DFT results

r2SCAN gives Be₂Ge₂As₃P in C2, monoclinic an elastic shear modulus of 61.3 GPa, a modulus of elasticity of 147 GPa, a Poisson's ratio ν of 0.20, a volumetric mass density of 4.54 g/cm³, an inverse volume compressibility of 80.3 GPa and a universal elastic anisotropy index of 0.28.

In the lab, Mn2VO5H (Pnma) shows a volume of 11.62 Å³/atom (293 K, diffraction). r²SCAN+U predicts that Mn₂VO₅H in Pnma, orthorhombic has a volume of 12 Å³/atom.

HSE06 gives hydrogen incorporated on the oxygen site in glassy GeO₂ (site average) (remark: this method failed its lab check; a learned potential made the glass) an effective U for charge state 0 of 0.09 eV.

r²SCAN with HSE06 band edges gives a missing gallium atom in Ga₂SrO₄ in P2₁, monoclinic (Wyck. 2a, frac. coords. 0.29 0.33 0.81) a ZPL (e⁻ capture at q = 0) of 2.99 eV, a Franck–Condon shift for electron capture at charge 0 of 1.11 eV, an average phonon energy ⟨ħω⟩ for electron trapping at a defect of charge 0 of 64 meV, a lower bound on the Huang–Rhys factor S for electron capture in charge state 0 of 17.3, a classical barrier for nonradiative electron capture in the 0 charge state of 0.80 eV and a free-to-bound emission peak (radiative electron capture, initial q = 0) of 1.88 eV.

r2SCAN gives hydrogen incorporated on the oxygen site in glassy HfO₂ (site average) (remark: the same calculation in HSE06 failed its lab check; a learned potential made the glass) a (0/+) defect level above the top of the valence band of 3.99 eV, a (-/0) defect level above the top of the valence band of 3.81 eV and a (-/+) defect level above the top of the valence band of 3.90 eV.

r²SCAN+U predicts that VMgO₃ in Cmcm, orthorhombic (at 300 kelvin) has a κph ∥ a of 14 W/m-K, a LTC along the b-axis of 9.8 W/m-K and a κL,c of 14 W/m-K.

r2SCAN predicts that PtNi₇Si₈ in P1̄, triclinic has an elastic shear modulus of 87.6 GPa, a modulus of elasticity of 227 GPa, a Poisson's ratio ν of 0.29, a volumetric mass density of 6.99 g/cm³, an inverse volume compressibility of 182 GPa and a universal elastic anisotropy index of 1.5.

HSE06 + spin-orbit coupling gives electrons in Sr(BrO3)2·H2O in C2/c a thermoelectric power (TEP) at 900 K with doping of 1e+18 per cubic centimetre of -743 μV K⁻¹, a thermoelectric power (TEP) at 900 K with doping of 1e+19 per cubic centimetre of -545 μV K⁻¹, a thermoelectric power (TEP) at 900 K with doping of 1e+20 per cubic centimetre of -347 μV K⁻¹ and a thermoelectric power (TEP) at 900 K with doping of 1e+21 per cubic centimetre of -153 μV K⁻¹.

r2SCAN gives ZrScS in P4/nmm, tetragonal an average Bader volume of Sc of 11.9 Å³, an average Bader volume of Zr of 24.1 Å³ and an average Bader volume of S of 24.1 Å³.

r2SCAN predicts that Sn₄PdNi₂ in R3̄m, rhombohedral has an elastic shear modulus of 49 GPa and a modulus of elasticity of 129 GPa.

r²SCAN+rVV10 gives Cd₄Te₃S in Pmn2₁, orthorhombic a Cd phonon band center of 95 1/cm, a Te phonon band center of 108 1/cm and a S phonon band center of 242 1/cm.

r²SCAN+rVV10 predicts that amorphous Ti62Hf30Ta8 oxide (remark: a learned potential made the glass) has a harmonic phonon specific heat at 100 K of 0.163 J g⁻¹ K⁻¹, a harmonic phonon specific heat at 150 K of 0.256 J g⁻¹ K⁻¹, a harmonic phonon specific heat at 200 K of 0.330 J g⁻¹ K⁻¹, a harmonic phonon specific heat at 250 K of 0.386 J g⁻¹ K⁻¹, a harmonic phonon specific heat at room temperature of 0.428 J g⁻¹ K⁻¹ and a harmonic phonon specific heat at 400 K of 0.482 J g⁻¹ K⁻¹.

r2SCAN predicts that RhRuLaSi₂ in I4̄m2, tetragonal has an electronic DOS at the Fermi energy of 0.47 per eV per atom.

PBEsol gives D022 Ni₃V a local spin moment on V of 0.00 μ_B and a local spin moment on Ni of 0.00 μ_B.

HSE06+D3 predicts that Sn₂SiS₂Se₄ in P3m1, trigonal (P = 2 GPa) has a min. optical phonon freq. at Γ (imag. as negative) of 20.69 1/cm.

r2SCAN gives SnScF₅ in Immm, orthorhombic a bulk modulus divided by modulus of rigidity of 3.24, a speed of longitudinal sound waves of 5.27 km/s, a transverse elastic wave velocity vt of 2.46 km/s, an average speed of sound of 2.77 km/s, a Debye temperature of 320 K and a κL,min of 0.85 W/m-K.

HSE06 gives AcCoIO6 in P312 a computed smallest direct gap of 2.98 eV and a computed E_gap with SO coupling of 2.98 eV.

r²SCAN+rVV10 predicts that CuGd₂RbTe₄ in Cmcm, orthorhombic has an energy above the hull (EAH) of 0.0 meV/atom, an atomisation energy per atom of 4.29 eV/atom, a volumetric mass density of 6.28 g/cm³ and a formation energy per atom including spin-orbit coupling of -1.342 eV/atom.

r²SCAN+rVV10 predicts that C2H12F6N6Zr in P-1 has an average Bader volume of Zr of 9.6 Å³, an average Bader volume of C of 4.2 Å³, an average Bader volume of N of 16.2 Å³, an average Bader volume of H of 2.7 Å³ and an average Bader volume of F of 15.2 Å³.

HSE06 gives Mo₂W₃Ta₂ in R3̄m, rhombohedral (+1% (0001) biaxial strain) a computed bandgap energy of 0.0 eV.

r2SCAN predicts that CuPd₉Ta₂ in P4/mmm, tetragonal has an ε″ (interband, 3 eV) of 23 and an ε″ (interband, 5 eV) of 6.9.

r²SCAN+rVV10 gives K4HgSb2 in R-3m (at 300 K) a κph ∥ a of 0.90 W/m-K, a LTC along the b-axis of 0.90 W/m-K and a κL,c of 0.90 W/m-K.

MACE-MPA-0 (machine-learned potential) predicts that AlVTa in Imma, orthorhombic has a Hill-averaged shear modulus GH of 80.49 GPa, a Young's modulus E in the Hill approximation of 206.7 GPa, a Poisson's ratio νH in the Hill approximation of 0.284, a longitudinal sound speed in the polycrystalline material of 5.400 km/s, a transverse elastic wave velocity in the polycrystal of 2.967 km/s and a Debye characteristic temperature from elastic data of 393.5 K.

r2SCAN gives Zr₃Gd₄O₁₂ in P1̄, triclinic (at 300 kelvin) a frequency at which the normalised accumulated lattice thermal conductivity for 100 nm crystallites reaches 50% of 58 1/cm and a frequency at which the normalised accumulated lattice thermal conductivity for 100 nm crystallites reaches 90% of 201 1/cm.

r²SCAN+U+rVV10 gives CrScKBr₆ in C2/c, monoclinic a ΔEf of -1.6 eV/atom.

HSE03 gives AlCoSi in P2₁/m, monoclinic (P = 6 GPa) a volume of 13 Å³/atom.

r2SCAN gives FeLaGe₃ in I4mm, tetragonal a mean coefficient of linear thermal expansion at 1000 K of 14.7 10⁻⁶/K.

r2SCAN predicts that Zn₄HgSe₂Te₃ in R3m, rhombohedral ([112̄0] axis strained uniaxially by +2.4%) has a volume of 28 Å³/atom.

r²SCAN + spin-orbit coupling gives AlFe₂Si in P4/mmm, tetragonal a μ₀M_spin of 0.10 T.

PBEsol+DMFT at 600 K with a fixed double counting predicts that Ni₉Ge in Cmmm, orthorhombic (double counting: fixed, bands: pbesol, kelvin: 600) has a minimum of the magnetic-ion character at the VBM and at the CBM (DMFT, 0 if gapless or if the gap is set by a wide band) of 0.00 %.

r²SCAN + spin-orbit coupling gives SnAlAgSe₄ in I4̄, tetragonal a thermopower of the undoped material at 900 K assuming DOS-proportional scattering of -814 μV K⁻¹.

r2SCAN predicts that the (130) surface plane of Ni₄VTi₅ in P4/m, tetragonal has a work function Φ of 4.1 eV.